First-principles data

Formula  Symmetry  System  Method  Remark  Result  lab value
rhombohedral CrVB4  R-3m  -  PET-MAD, harmonic (on a structure that the potential relaxed and DFT didn't)  -  edge ratio ν_high/ν_low of the lowest-lying vibrational band gap predicted by an ML potential (1 for a gapless spectrum) 1; vibrational zero-point energy calculated with a machine learning force field 96.9 meV per atom; vibrational entropy at 298 K by a learned potential 65.4 J/(mol K); lattice specific heat Cv at 298 K (harmonic phonons, ML potential) 91.8 J/(mol K)  -
half-Heusler PtLuSb  -  -  PBEsol  -  lowest Γ-point phonon frequency excluding acoustic modes (imaginary reported as negative) 140.1 cm^-1; orientation-averaged linear thermal expansion coefficient αL(300 K) 9.214 ×10⁻⁶ K⁻¹; Grüneisen coefficient at a temperature of 300 K 1.789; CP(T = 300 K) 73.68 J/(mol K); 298.15 K entropy 120.69 J/(mol K)  -
tetragonal Ag2Mg4CaGe2  P4/mmm  element: Ca  a learned potential, harmonic, on a structure that the potential relaxed and DFT didn't  -  edge ratio ν_high/ν_low of the lowest-lying vibrational band gap predicted by an ML potential (1 for a gapless spectrum) 1; vibrational zero-point energy calculated with a machine learning force field 29.6 meV per atom; vibrational entropy at 298 K by a learned potential 315.0 J/(mol K); Ca phonon band center (MLIP) 129 cm^-1; √⟨u²⟩ per Cartesian direction for Ca at T = 298 K (machine-learned force field) 0.115 Å  -
rhombohedral SnPbSe2  R-3m  -  PET-OMAD-S (machine-learned potential)  -  lowest Γ-point phonon frequency excluding acoustic modes (imaginary reported as negative) 34.93 cm^-1; orientation-averaged linear thermal expansion coefficient αL(300 K) 26.26 ×10⁻⁶ K⁻¹; Grüneisen coefficient at a temperature of 300 K 2.451; CP(T = 300 K) 104.04 J/(mol K); 298.15 K entropy 203.16 J/(mol K)  -
delafossite AlCuO2  R-3m  -  PBEsol  -  orientation-averaged linear thermal expansion coefficient αL(300 K) 6.351 ×10⁻⁶ K⁻¹; Grüneisen coefficient at a temperature of 300 K 1.117; CP(T = 300 K) 71.40 J/(mol K); 298.15 K entropy 65.64 J/(mol K)  linear thermal expansion coefficient = 4.1 10⁻⁶/K (delafossite, along c, 298 to 1273 K), standard entropy = 67 J/(mol K) (298 K)
Na  P63/mmc  -  LDA  doubtful  orientation-averaged linear thermal expansion coefficient αL(300 K) 53.70 ×10⁻⁶ K⁻¹; linear thermal expansivity normal to the c-axis at room temperature 42.74 ×10⁻⁶ K⁻¹; c-axis coefficient of thermal expansion (CTE) at room temperature 75.60 ×10⁻⁶ K⁻¹; Grüneisen coefficient at a temperature of 300 K 1.184; CP(T = 300 K) 26.24 J/(mol K); 298.15 K entropy 47.20 J/(mol K)  Na (Im-3m): Grüneisen parameter = 1.25 (293 K, from expansion), standard entropy = 51.1 J/(mol K) (298 K); Na (bcc, Im-3m): linear thermal expansion coefficient = 70.2 10⁻⁶/K (293 K), linear thermal expansion coefficient = 70.6 10⁻⁶/K, linear thermal expansion coefficient = 71 10⁻⁶/K (293 to 373 K), heat capacity = 28.28 J/(mol K)
orthorhombic ZnFe4B4  Immm  -  PBEsol, quasi-harmonic to first order, at constant pressure, with the electrons' part, if any  -  heat capacity at constant pressure at 300 K by PBEsol 172.8 J/(mol K)  -
monoclinic IrSbAs  P21/c  -  PBEsol, harmonic  -  top-to-bottom frequency ratio of the lowest-lying gap in the PBEsol phonon spectrum (1 when there is no gap) 1.06; ZPE (PBEsol) 32.5 meV per atom; S_vib (298 K, PBEsol) 95.4 J/(mol K)  -
hexagonal HgPbBaF6  P-6  -  r2SCAN, harmonic, at constant volume  -  harmonic vibrational heat capacity at 298 K calculated with r2SCAN 209.7 J/(mol K)  -
tetragonal NiTa2H  I4/mcm  element: H  PBEsol, harmonic  -  top-to-bottom frequency ratio of the lowest-lying gap in the PBEsol phonon spectrum (1 when there is no gap) 4.26; ZPE (PBEsol) 81.4 meV per atom; S_vib (298 K, PBEsol) 107.2 J/(mol K); mean vibration frequency ⟨ω⟩ of hydrogen atoms with the PBEsol functional 1287 cm^-1; PBEsol ⟨F⟩ of H 99 N/m; 1D u_rms (H, 0 K, PBEsol) 0.1161 Å  -
tetragonal Ti2LaSrO6  I-42m  -  PBEsol+DMFT at 600 K  -  spectral weight on magnetic ions normalised to the total at the poorer edge of the DMFT energy gap, assigned 0 if there is no gap or a broad band sets it 0.0 %; electronic heat capacity coefficient by DMFT 12 mJ/(mol K²)  -
monoclinic HfO2  P21/c  -  PBEsol  -  lowest Γ-point phonon frequency excluding acoustic modes (imaginary reported as negative) 118.3 cm^-1; orientation-averaged linear thermal expansion coefficient αL(300 K) 5.439 ×10⁻⁶ K⁻¹; Grüneisen coefficient at a temperature of 300 K 1.136; CP(T = 300 K) 56.70 J/(mol K); 298.15 K entropy 54.93 J/(mol K)  linear thermal expansion coefficient = 6.5 10⁻⁶/K (monoclinic, 273 to 673 K), heat capacity = 60.3 J/(mol K) (298.15 K, evaluated compilation), standard entropy = 59.31 J/(mol K) (298.15 K, evaluated compilation)
Au2TiAl  Fm-3m  -  PBEsol, quasi-harmonic to first order, at constant pressure  -  heat capacity at constant pressure at 300 K by PBEsol 100.0 J/(mol K)  -
GdScWO6  P321  -  a learned potential, harmonic, at constant volume, on a structure that the potential relaxed and DFT didn't  -  lattice specific heat Cv at 298 K (harmonic phonons, ML potential) 169.2 J/(mol K)  -
Ba2SrAg3Sb3  P6322  element: Sr  PBEsol, harmonic  -  top-to-bottom frequency ratio of the lowest-lying gap in the PBEsol phonon spectrum (1 when there is no gap) 1.08; ZPE (PBEsol) 17.3 meV per atom; S_vib (298 K, PBEsol) 425.7 J/(mol K); constant-volume heat capacity at 298 K (PBEsol, harmonic approximation) 220.5 J/(mol K); mean vibration frequency ⟨ω⟩ of strontium atoms with the PBEsol functional 86 cm^-1; 1D u_rms (Sr, 298 K, PBEsol) 0.118 Å  -
tetragonal IrLaGe  I41md  element: Ge  r2SCAN, harmonic, at constant volume  -  harmonic vibrational heat capacity at 298 K calculated with r2SCAN 72.3 J/(mol K)  -